DFT results

With r2SCAN, we obtain for the orthorhombic Au2GaSn2 (010) surface [Cmc2_1, No. 36] (13.0 Å slab) a γ_surf of 0.64 J/m². With RPBE, we obtain for double perovskite Sr2YTaO6 a V/N of 14.8 Å^3/atom. Measurements on Sr2YTaO6 (P21/c) find a volume of 14.04 Å³/atom (293 K, diffraction). With r2SCAN, we obtain for monoclinic Sc6SnAs2Se3 [C2/m, No. 12] a V/N of 21.4 Å^3/atom. Calculations on tetragonal Fe4Rh3 [I4/mmm, No. 139] with r2SCAN yield a magnetization of 1.93 T and a spin polarization at the Fermi level of -52 %.